1. rock-salt CaTe (space group Fm-3m), on the r2SCAN+rVV10 structure: DFT-HSE06 calculated band gap 2.3 eV [measured: optical gap 4.1 eV]
2. Pd2Se3 (space group Cmcm, No. 63), nanosheet, 1 layer: HSE06+D3 calculated band gap 1.4 eV